First-principles data

S<sub>2</sub>Se<sub>2</sub>SiSn in C2 | DFT-PBEsol | lowest optical phonon at the zone centre (negative if imaginary) 49.03 cm⁻¹ | mean electronic relative permittivity 6.756 | mean linear thermal expansion coefficient at 300 K 13.53 10⁻⁶/K | mean Grüneisen parameter at 300 K 0.466 | heat capacity at constant pressure at 300 K 134.76 J/(mol K) | entropy at 298.15 K 204.30 J/(mol K)
Pd9Sn2Sb in P4/mmm | DFT-r2SCAN | energy above hull 17 meV/atom | cohesive energy 4.29 eV/atom | states at Fermi level 0.30 per eV per atom | unenhanced Sommerfeld coefficient 8.4 mJ/(mol K²) | density 11.33 g/cm³ | formation energy with spin-orbit coupling -0.452 eV/atom
Sr2Ni3Sn5 in Ibam | DFT-r2SCAN | energy above hull 37 meV/atom | cohesive energy 3.81 eV/atom | states at Fermi level 0.42 per eV per atom | unenhanced Sommerfeld coefficient 10.0 mJ/(mol K²) | density 7.06 g/cm³ | formation energy with spin-orbit coupling -0.422 eV/atom
La4AsP3 in Cmmm | r²SCAN+rVV10 | energy above hull 3 meV/atom | cohesive energy 5.65 eV/atom | states at Fermi level 0.017 per eV per atom | unenhanced Sommerfeld coefficient 0.32 mJ/(mol K²) | density 5.34 g/cm³
chalcopyrite magnesium germanium phosphide (MgGeP2) | DFT-r2SCAN | vibrational entropy (50 K) 7.6 J/(mol K) | vibrational entropy (100 K) 27.2 J/(mol K) | vibrational entropy (200 K) 68.0 J/(mol K) | vibrational entropy (298 K) 100.4 J/(mol K) | vibrational entropy (600 K) 164.8 J/(mol K) | vibrational entropy (1000 K) 214.8 J/(mol K)
MnNi<sub>3</sub> in I4/mmm | DFT-r2SCAN | energy above hull 71 meV/atom | cohesive energy 4.43 eV/atom | states at Fermi level 0.91 per eV per atom | unenhanced Sommerfeld coefficient 8.60 mJ/(mol K²) | density 8.54 g/cm³
Cu<sub>3</sub>Sn in P6<sub>3</sub>/mmc | r²SCAN, harmonic, at constant volume | harmonic heat capacity at 298 K by r2SCAN 96.0 J/(mol K); vs measured: Cu3Sn (phase not stated): heat capacity 101 J/(mol K) (298 K)
B<sub>3</sub>RhV in Cmcm | DFT-r2SCAN | energy above hull 48 meV/atom | cohesive energy 6.33 eV/atom | states at Fermi level 0.30 per eV per atom | unenhanced Sommerfeld coefficient 3.55 mJ/(mol K²) | density 7.19 g/cm³
Al<sub>4</sub>Nb<sub>2</sub>Sc in I4/mmm | PBEsol+DMFT | electronic heat capacity coefficient γ 7.462 mJ/(mol K²)
Ta4Rh3 in P6/mmm | DFT-r2SCAN | energy above hull 66 meV/atom | cohesive energy 7.29 eV/atom | states at Fermi level 0.67 per eV per atom | unenhanced Sommerfeld coefficient 10.99 mJ/(mol K²) | density 15.16 g/cm³ | formation energy with spin-orbit coupling -0.416 eV/atom
UPS in P4/nmm | DFT-r2SCAN | energy above hull 21 meV/atom | cohesive energy 5.41 eV/atom | states at Fermi level 0.46 per eV per atom | unenhanced Sommerfeld coefficient 3.24 mJ/(mol K²) | density 8.33 g/cm³ | formation energy with spin-orbit coupling -1.473 eV/atom; vs measured: Sommerfeld coefficient 23.01 mJ/(mol K²) (at low temperatures, from the heat capacity, on a single crystal)
IrPd<sub>4</sub>Ti<sub>5</sub> in P4/mmm | DFT-r2SCAN | energy above hull 27 meV/atom | cohesive energy 5.32 eV/atom | states at Fermi level 0.85 per eV per atom | unenhanced Sommerfeld coefficient 20.1 mJ/(mol K²) | density 9.26 g/cm³ | formation energy with spin-orbit coupling -0.625 eV/atom
C<sub>7</sub>Y<sub>4</sub> in P2<sub>1</sub>/c | DFT-r2SCAN | isochoric heat capacity (50 K) 31 J/(mol K) | isochoric heat capacity (100 K) 89 J/(mol K) | isochoric heat capacity (200 K) 162 J/(mol K) | isochoric heat capacity (298 K) 197 J/(mol K) | isochoric heat capacity (600 K) 241 J/(mol K) | isochoric heat capacity (1000 K) 260 J/(mol K)
Ba4Pt in Pm-3m | DFT-r2SCAN | energy above hull 44 meV/atom | cohesive energy 3.18 eV/atom | states at Fermi level 0.85 per eV per atom | unenhanced Sommerfeld coefficient 10.00 mJ/(mol K²) | density 4.77 g/cm³ | formation energy with spin-orbit coupling -0.390 eV/atom
TaO (tantalum monoxide) in Pm-3m | DFT-r2SCAN | energy above hull 23 meV/atom | cohesive energy 7.56 eV/atom | states at Fermi level 0.27 per eV per atom | unenhanced Sommerfeld coefficient 1.26 mJ/(mol K²) | density 13.17 g/cm³ | formation energy with spin-orbit coupling -2.155 eV/atom
La<sub>3</sub>N<sub>5</sub>V in I4/mcm | DFT-r2SCAN | energy above hull 20 meV/atom | cohesive energy 5.92 eV/atom | states at Fermi level 0.38 per eV per atom | unenhanced Sommerfeld coefficient 8.10 mJ/(mol K²) | density 6.60 g/cm³